Calculated properties

When V2AlC MAX phase is calculated with PBEsol, Reuss's bound at 300 K, on the crystal relaxed again in that, the B_0 is 177 GPa. As measured, it has a bulk modulus of 201 GPa (powder, synchrotron X-ray diffraction in diamond-anvil cell).

When Cs2AgGdBr6 (Fm-3m) is calculated with r2SCAN+rVV10, the calculated energy band gap is 2.87 eV.

When HfSSe on HfS3 is calculated with r2SCAN+rVV10 with HSE06 band edges (remark: this method failed a lab check: barrier for holes), the valence band discontinuity ΔE_v (positive if higher in the bottom layer) is -0.378 eV.

When La3BeInS7 (P63) is calculated with r2SCAN (remark: signs depend on the cell's orientation), the piezoelectric charge constant (d14) is -2.5 pC/N, the piezoelectric charge constant (d15) is 5.5 pC/N, the piezoelectric charge constant (d31) is 6.5 pC/N and the piezoelectric charge constant (d33) is -23.5 pC/N.

We ran r2SCAN on Ba3Au4Zn2 (C2/m) (remark: metallic, and in good metals electrons carry most of the heat) and found that its B/G ratio is 3.25, its longitudinal wave speed c_L is 2.70 km/s, its shear sound velocity is 1.26 km/s, its average elastic wave velocity v_m is 1.42 km/s, its characteristic Debye temperature Θ is 139 K and its κ_min is 0.31 W/mK.

We ran r2SCAN on HfZr2NiAu2Al3 (Amm2) and found that its imaginary dielectric function ε_2 (interband only) at 3 eV is 14 and its imaginary dielectric function ε_2 (interband only) at 5 eV is 8.5.

When Y4B (P2/m) is calculated with r2SCAN (remark: the magnetic order is undecided), the maximum local magnetic moment is 0.45 μ_B, the μ_0M_s is 0.15 T, the absolute value of the spin polarization at E_F is 8 % and the energy advantage of parallel spin alignment over the best alternative arrangement is -1 meV per magnetic atom.

When Ac2BiScS6 (P21/c) is calculated with r2SCAN+rVV10, the average QTAIM atomic volume of Bi is 20.5 Å³, the average QTAIM atomic volume of Sc is 10.1 Å³, the average QTAIM atomic volume of Ac is 24.4 Å³ and the average QTAIM atomic volume of S is 29.2 Å³.

We ran r2SCAN+U on Ni5Ti(PO4)6 (R3) and found that its atomic volume is 11.7 A^3/atom.

When Ce2MgNi2 (P4/mbm) is calculated with r2SCAN, the ħω_p (intraband, unscreened) is 2.68 eV, the lowest-energy plasmon is 12.77 eV, the plasmonic FOM (−Re ε/Im ε) at 633 nm is 0.03, the absorptance averaged over the solar spectrum in the opaque limit is 40 %, the visible light transmittance of a 10 nm film is 23 % and the hyperbolic bandwidth is 0.00 eV.

We ran r2SCAN on SrPdF5 (C2/c) and found that its gravimetric heat capacity at constant volume (298 K) is 0.523 J/(g K).

When ordered SrAgBiSe1.5S1.5 (Pm) (1 + 1 superlattice) is calculated with r2SCAN (remark: doubtful), the m_h* (harmonic average over directions) is 1.290 m₀.

When V3Fe4Ga (R-3m) is calculated with r2SCAN + SOC, the spin magnetization is 0.56 T.

We ran PBEsol on ordered In0.5Ga0.5As0.25Sb0.75 (Pmm2) (-2% biaxial strain in the (100) plane) (remark: without LO-TO splitting) and found that its highest Γ-point phonon frequency is 220 cm-1.

When Ru5Si3 (Pbam) is calculated with r2SCAN, the calculated density is 9.52 g/cm^3, the decomposition energy ΔE_d (compound minus competing phases) is 38 meV atom⁻¹, the cohesive energy E_c is 6.14 eV/atom and the density of states at the Fermi energy is 0.66 per eV per atom.

We ran HSE06 on MnCd2Bi3S6 (C2/m) (remark: not the ground state) and found that its calculated energy band gap is 0.00 eV.

We ran r2SCAN on ordered Ba0.5Sr0.5CaIn (P-3m1) and found that its mean Bader charge on barium atoms is 1.03 e, its mean Bader charge on strontium atoms is 1.17 e, its mean Bader charge on calcium atoms is 1.23 e and its mean Bader charge on indium atoms is -2.33 e.

When Ca5Cu (P4/mmm) is calculated with r2SCAN, the mean Bader charge on calcium atoms is 0.43 e and the mean Bader charge on copper atoms is -1.96 e.

When ordered Mg0.5Hg0.5SnP2 (I-4) is calculated with r2SCAN and r2SCAN+rVV10, the largest linear electro-optic coefficient is 4.29 pm/V, the maximum electro-optic figure of merit n³r is 146 pm/V and the maximum n³r/ε with ε along the applied field is 10.6 pm/V.

We ran r2SCAN+rVV10 on Na2UTi2Te6 (C2/m) and found that its PDOS(E_F) of uranium 6d orbitals per eV per atom of U is 0.11, its PDOS(E_F) of uranium 5f orbitals per eV per atom of U is 0.55, its PDOS(E_F) of titanium 3d orbitals per eV per atom of Ti is 1.10, its PDOS(E_F) of tellurium 5s orbitals per eV per atom of Te is 0.003 and its PDOS(E_F) of tellurium 5p orbitals per eV per atom of Te is 0.072.

When Ni2Pd2Pt5 (C2/m) is calculated with HSE06, the calculated energy band gap is 0.00 eV.

We ran HSE12 on a substitutional C impurity at the O site (C_O) (6-fold site) in tetragonal SrHfO3 (I4/mcm) (1 in 18) (remark: doubtful) and found that its calculated largest energy gap near the Fermi level is 2.290 eV. Experimentally, undoped SrHfO3 (cubic perovskite, Pm-3m) has a band gap of 6.1 eV.

We ran r2SCAN on Pd2Pt3Sb2 (C2/m) and found that its hyperbolic bandwidth is 0.00 eV and its average imaginary part of the interband relative permittivity (800–2500 nm) is 46.

We ran r2SCAN+rVV10 with HSE06 band edges on the F-43m AlP (110)/C2/c Nb2O5 (100) interface and found that its valence band discontinuity ΔE_v (positive if higher in the film) is 2.30 eV and its conduction band discontinuity ΔE_c (positive if higher in the film) is 0.46 eV.